According to HSE06, GeSi6C7 (Cmc21) has a calculated smallest direct gap of 3.49 eV.

According to HSE06, K2CdSnTe4 (I-42m) has a calculated smallest direct gap of 1.63 eV.

According to r²SCAN+U, FrMnF6 (Pbca) has a calculated smallest direct gap of 0.53 eV.

At the r²SCAN+U level, CsCoCrF6 (C2/m) shows a calculated smallest direct gap of 2.60 eV.

According to HSE06, KInH4 (I41/a) has a calculated smallest direct gap of 5.54 eV.

At the HSE06 level, Zn2GeSe4 (I-42m) shows a calculated smallest direct gap of 2.55 eV.

According to HSE06, Na2Be4SiP2 (I4/mmm) has a calculated smallest direct gap of 0.65 eV.

According to r²SCAN+U+rVV10, CrCl (Cmcm) has a calculated smallest direct gap of 1.09 eV.

According to HSE06, AlPN2 (Cc) has a calculated smallest direct gap of 3.79 eV and a crystallographic density D_x of 2.76 g/cc.

At the PBE level, GdCoO3 (Pnma) shows a calculated smallest direct gap of 0.29 eV.

At the PBEsol level, Li2ZnMo2N4 (R-3m) shows a calculated smallest direct gap of 1.57 eV.

At the r2SCAN level, Rh2F13 (P-1) shows a calculated smallest direct gap of 1.22 eV.

At the HSE06 level, LaZnSbO (P4/nmm) shows a calculated smallest direct gap of 0.61 eV, a crystallographic density D_x of 6.61 g/cc and an E_compound − E_competing phases of -87 meV/atom.

According to PBE0, Lu4B2O9 (P21/c) has a calculated smallest direct gap of 7.49 eV, a crystallographic density D_x of 8.44 g/cc and an E_compound − E_competing phases of 37 meV/atom.

According to HSE06, AcTaO4 (I41/a) has a calculated smallest direct gap of 6.57 eV.

Experimentally, MgSiAs2 (I-42d) has a band gap of 1.83 eV. At the r²SCANh level, chalcopyrite magnesium silicon arsenide (I-42d) shows a calculated smallest direct gap of 1.96 eV, a crystallographic density D_x of 3.61 g/cc and an E_compound − E_competing phases of -23 meV/atom.

According to HSE06, sodium zirconium chloride (Pnnm) has a calculated smallest direct gap of 4.87 eV.

According to HSE06, NaBaBi (F-43m) has a calculated smallest direct gap of 1.66 eV.

At the HSE06 level, orthorhombic silicon diselenide (Ibam) shows a calculated smallest direct gap of 2.86 eV.

When LiBO2 (P21/c) is measured, the optical gap is 7.56 eV (vacuum-UV transmission cutoff) and the density is 2.18 g/cm³. At the r²SCAN0 level, tetragonal lithium metaborate shows a calculated smallest direct gap of 10.55 eV, a crystallographic density D_x of 2.95 g/cc and an E_compound − E_competing phases of -36 meV/atom.

According to HSE06, LiLaTeF2 (R3m) has a calculated smallest direct gap of 3.62 eV and a crystallographic density D_x of 5.47 g/cc.

According to PBE, HgMoF3 (Pm-3m) has a calculated smallest direct gap of 0.82 eV.

At the HSE06 level, Rb2TlLuF6 (P-1) shows a calculated smallest direct gap of 5.97 eV and a crystallographic density D_x of 5.26 g/cc.

At the HSE06 level, YBi2O4I (P4/mmm) shows a calculated smallest direct gap of 2.67 eV.

According to HSE06, RbHSO3 (R3m) has a calculated smallest direct gap of 7.89 eV.

At the HSE06 level, Ge3TeS2 (Pnma) shows a calculated smallest direct gap of 1.40 eV and a calculated E_g (with SOC) of 1.37 eV.

According to r2SCAN, LaNbO3 (Pnma) has a calculated smallest direct gap of 0.54 eV.

According to HSE06, Ra2ScNbO6 (I4/mmm) has a calculated smallest direct gap of 4.20 eV.

According to HSEsol, Cs2Al2TeSe3 (C2/c) has a calculated smallest direct gap of 2.77 eV, a calculated E_g (with SOC) of 2.72 eV, a crystallographic density D_x of 4.33 g/cc and an E_compound − E_competing phases of 31 meV/atom.

At the HSE06 level, Rb2TeSe2 (Cmc21) shows a calculated smallest direct gap of 1.53 eV.

At the HSE06 level, Ho3AlS6 (R3) (remark: 4f levels left out) shows a calculated smallest direct gap of 3.38 eV.

According to r²SCAN+rVV10, Y2CuO2Br3 (P21/m) has a calculated smallest direct gap of 1.80 eV.